composition	formation enthalpy (lab-measured) [kJ/mol]
CsI (Pm-3m, 298.15 K)	-347
Ag8SnSe6 (Pmn21)	-320
MgTe (P63mc, powder)	-208
PuAl3 (R-3m, 9-layer polytype)	-181